ordered Hf0.25Ti0.75Zn [P4/mmm, No. 123] | r2SCAN meta-GGA | compression modulus: 122 GPa
RbBiO2 [C2/c, No. 15] | r2SCAN meta-GGA | compression modulus: 28 GPa
CrFe2Ir [I4/mmm, No. 139] | r2SCAN meta-GGA | compression modulus: 176 GPa
SrCoIn [Pnma], on the lattice of SrIrIn | r2SCAN meta-GGA | compression modulus: 44 GPa
BaPt [P6_3/mmc, No. 194] | DFT (PBEsol) | compression modulus: 58 GPa
Ba3LaSb2O9 [P-3m1, No. 164] | r2SCAN meta-GGA | compression modulus: 121 GPa
HfF4 [P2_1/c, No. 14] | r2SCAN meta-GGA | compression modulus: 111 GPa
Na10O3Cl4 [I4/mmm, No. 139] | r2SCAN meta-GGA | compression modulus: 34 GPa
alpha-Zn2V2O7 | r²SCAN+D4 | compression modulus: 62 GPa; vs experiment: bulk modulus 58 GPa (powder, synchrotron XRD under pressure)
Ti2AlC MAX phase [P6_3/mmc, No. 194] | PBE0 | compression modulus: 153 GPa; vs experiment: bulk modulus 144 GPa (polycrystal, ultrasonic speeds of sound)
Cr8P5 [Amm2, No. 38] | r2SCAN meta-GGA | compression modulus: 86 GPa
NaCa2Ga2N2H [I4/mmm, No. 139] | r2SCAN meta-GGA | compression modulus: 66 GPa
Re3Ni [Pm-3m] | r2SCAN meta-GGA | compression modulus: 356 GPa
ordered KTe0.5S1.5 [P-3, No. 147] | r²SCAN+rVV10 | compression modulus: 15 GPa
ordered Zr0.5Ti0.5Co2 [F-43m, No. 216] | DFT (PBEsol) | compression modulus: 219 GPa
FeCoIrAl [F-43m, No. 216] | r2SCAN meta-GGA | compression modulus: 220 GPa
BaAgAuGe2 [I-4m2, No. 119] | r2SCAN meta-GGA | compression modulus: 69 GPa
EuGeS3 [P-1, No. 2] | r²SCAN+rVV10 | compression modulus: 35 GPa
Co3PdPt4 [Cmmm] | r2SCAN meta-GGA | compression modulus: 214 GPa
Bi4Ta2O11 [P-1, No. 2] | r2SCAN meta-GGA | compression modulus: 88 GPa
Ca3Ag4Si2 [C2/m] | r2SCAN meta-GGA | compression modulus: 48 GPa
Fr4CuBr3 [Cmmm, No. 65] | DFT (PBEsol) | compression modulus: 11 GPa
Hf3Ge2 [P4/mbm, No. 127] | r2SCAN meta-GGA | compression modulus: 143 GPa
HfZr3Nb4N4 [I4mm, No. 107] | MACE-MPA-0 (machine-learned potential) | compression modulus: 228 GPa